Laboratory data

## Sr4V2Se6O21 (Fdd2, 264 atoms per cell, 296 K, diffraction)
Measured results
unit cell volume: 3934 Å³

## Ba2Ta6Te2O21 (C2/m, 62 atoms per cell, diffraction)
Measured results
unit cell volume: 897.8 Å³

## Ba3Sn5 (Cmcm, Z = 4, diffraction)
Measured results
unit cell volume: 1104 Å³

## Hf2SnC (MAX phase, P63/mmc, Z = 2)
Measured results
unit cell volume: 137.3 Å³

## C3H9B3Cl9N3Si3 (R3c, hexagonal axes, Z = 6, diffraction)
Measured results
unit cell volume: 3125 Å³

## La3GaCoS7 (P63, Z = 2, 173 K, diffraction)
Measured results
unit cell volume: 538.1 Å³

## ZrTe3 (P21/m, 8 atoms per cell, 293 K, diffraction)
Measured results
unit cell volume: 231.6 Å³

## Na3VP3NO9 (P213, 68 atoms per cell, 298 K, diffraction)
Measured results
unit cell volume: 843.3 Å³

## VSe (P63/mmc, 4 atoms per cell, powder)
Measured results
unit cell volume: 69.47 Å³

## Hg2Br2 (I4/mmm, 8 atoms per cell)
Measured results
unit cell volume: 242.6 Å³

## Ba2SnO4 (K2MgF4 type, I4/mmm, Z = 2)
Measured results
unit cell volume: 227.9 Å³

## Cu3N (ReO3 type, Pm-3m, 4 atoms per cell)
Measured results
unit cell volume: 55.48 Å³